Crystal; Space group; Case; Theory; Bulk modulus B [GPa]; experiment
β-Li3N; P63/mmc; -; PET-OMAD-S (machine-learned potential); 70; -
PdPtGe; I-4m2; -; DFT-r2SCAN; 175; -
Cd1 Te1; -; uniaxial strain ε = -1.5% along [001]; DFT-PBEsol; 42; unstrained Cd1 Te1 (F-43m): bulk modulus 43.7 GPa
O4 Si1 Ti1; I-4m2; -; rigid-ion Morse (force field); 224; -
Cr1 Mn2 Na1 O6; P63/mcm; -; r2SCAN+rVV10; 71; -
Li4IBr3; Pm-3m; -; DFT-PBEsol; 27; -
Eu3 O1 Pb1; Pm-3m; -; DFT-r2SCAN; 53; -
Ir2 La1 Si2; I4/mmm; -; DFT-PBEsol; 165; -
K1 Li2 Sb1; Fm-3m; -; PET-OMAD-S (machine-learned potential); 26; -
O1 S1 Sn1; P213; -; DFT-PBEsol; 108; -
In2 Ni1; I4/mcm; -; DFT-r2SCAN; 77; -
SrRu3Rh3As4; P-6m2; -; DFT-PBE; 173; -
B3As2Sb; P3m1; -; DFT-PBEsol; 125; -
In1 Ru2 Ta1; Fm-3m; -; DFT-r2SCAN; 242; -
alpha-CsCl; -; -; DFT-PBE; 14; bulk modulus 18.2 GPa (isothermal, zero pressure)
O1 Tl2; P63mc; -; r2SCAN+rVV10; 29; -